Calculated properties

MgHgSi2P4 (I-4), electrons by r2SCAN + SOC -> Seebeck coefficient S at T = 300 K and doping concentration 1e+18 cm⁻³ -402 μV/K, Seebeck coefficient S at T = 300 K and doping concentration 1e+19 cm⁻³ -214 μV/K, Seebeck coefficient S at T = 300 K and doping concentration 1e+20 cm⁻³ -100 μV/K, Seebeck coefficient S at T = 300 K and doping concentration 1e+21 cm⁻³ -43 μV/K
RuGe2 (C2/m) by r2SCAN -> energy above the convex hull 86 meV per atom, cohesive energy 4.87 eV per atom, density 8.50 g/cm³
LuNiSi3 (Cmmm) by r2SCAN -> shortest Ni–Si bond length 2.21 Å, shortest Lu–Si bond length 2.92 Å
GeAsSe (Pnna), Se 3d5/2 level by HSE06 -> BE relative to the VBM 52.58 eV
LiNpMo2O8 (C2) by HSE06 -> calculated smallest direct gap 1.62 eV
hexagonal ZrPt3 by r2SCAN + SOC (remark: The undoped crystal's own electrons and holes change the coefficient by 10 μV/K or more up to 10²⁰ per cm³ at 300 K, up to 10²¹ at 600 K and up to 10²¹ at 900 K, and the second set's often at heavier doping and lower temperature too. Those values, of which some even have their sign reversed, hang on the overlap, and on giving electrons and holes the same relaxation time. HSE06 gives these bands no gap) -> σ/τ (undoped, 300 K) 75 ×10¹⁸ per Ω m s, σ/τ (undoped, 600 K) 75 ×10¹⁸ per Ω m s, σ/τ (undoped, 900 K) 76 ×10¹⁸ per Ω m s
BaSrMnSe3 (Pnma) by r2SCAN+rVV10 and HSE06 -> highest polar LO phonon frequency 251 cm-1
TiNb6In2 (C2/m) by r2SCAN -> In 5p orbital occupancy per atom 2.3, DOS-weighted average of E − E_F over occupied In 5p states -2.64 eV
TeSeO6 (R32), 2 + 2 superlattice by HSE06 -> calculated energy band gap 2.46 eV
Pd3AuP8 (R-3) by r2SCAN -> E_f -0.32 eV per atom
RuSiSe (P2_1/c) by r2SCAN+rVV10 -> bulk elastic modulus 157 GPa
La3MgP2N6 (P-3m1) by r2SCAN -> average Bader charge of La 1.93 e, average Bader charge of Mg 1.73 e, average Bader charge of P 2.27 e, average Bader charge of N -2.01 e
LaSn (Cmcm), neutral missing tin atom (VSn), Sn-rich by r2SCAN -> defect formation energy 2.62 eV
EuGa2Se4 (Fddd) by revPBE -> length of lattice vector a 13.048 Å, unit-cell parameter b 21.810 Å, lattice constant c 22.204 Å; vs observed: a = 12.736, b = 21.336, c = 21.579 Å (diffraction, on the paper's own axes)
NiSiTe (Pca2_1) by r2SCAN + SOC (remark: The undoped crystal's own electrons and holes change the coefficient by 10 μV/K or more up to 10²¹ per cm³ at 300 K, up to 10²¹ at 600 K and up to 10²¹ at 900 K, and the second set's often at heavier doping and lower temperature too. Those values hang on the overlap, and on giving electrons and holes the same relaxation time. r2SCAN can close a real gap. HSE06 gives these bands no gap) -> intrinsic c-axis thermopower at 300 K 36 μV/K, intrinsic c-axis thermopower at 600 K 56 μV/K, intrinsic c-axis thermopower at 900 K 54 μV/K
Cu3Ga (I4/mmm) by MACE-MPA-0 (machine-learned potential) -> E_f -0.11 eV per atom
Suzuki-type Li6MgBr8 (Fm-3m) by r2SCAN -> electronic dielectric constant 3.18, ε_ionic 8.94, refractive index n 1.78, birefringence Δn 0.000, normal-incidence reflectivity from ε_∞ 0.079, electronic polarisability 33.2 Å³ per formula unit
dolomite calcium magnesium carbonate (R-3), native oxygen interstitial (O(i)), in the growth that favours it most by r2SCAN with HSE06 band edges (remark: further charges may be stable) -> midgap formation energy 2.06 eV
Fe2Al (I41/amd), (001) surface, 11.2 Å film by HSE06 (remark: doubtful: it includes the strain energy of another functional's geometry) -> surface energy per unit area 1.84 J m⁻²
Ti2SnN (R3m) by r2SCAN -> Ti 3d orbital occupancy per atom 2.8, DOS-weighted average of E − E_F over occupied Ti 3d states -2.71 eV, Sn 5s orbital occupancy per atom 1.4, DOS-weighted average of E − E_F over occupied Sn 5s states -8.14 eV, Sn 5p orbital occupancy per atom 2.8, DOS-weighted average of E − E_F over occupied Sn 5p states -4.09 eV
Ca2Lu3ScO8 (Cm) by r2SCAN -> E_f -3.65 eV per atom
Nb3PN (Cmcm) by r2SCAN -> Nb 4d orbital occupancy per atom 4.0, DOS-weighted average of E − E_F over occupied Nb 4d states -3.20 eV, P 3p orbital occupancy per atom 3.5, DOS-weighted average of E − E_F over occupied P 3p states -5.30 eV, N 2p orbital occupancy per atom 4.0, DOS-weighted average of E − E_F over occupied N 2p states -6.05 eV
NbCo2 (Fd-3m) by RPA@PBEsol (remark: doubtful: it includes the strain energy of another functional's geometry) -> E_f -0.10 eV per atom; vs observed: formation enthalpy -13.7 kcal/mol (298 K)
film of cubic lanthanum oxide (110) on tetragonal strontium disulfide (100) by r2SCAN+rVV10 with HSE06 band edges -> valence-band edge of the film above that of the substrate -1.86 eV, conduction-band edge of the film above that of the substrate 0.67 eV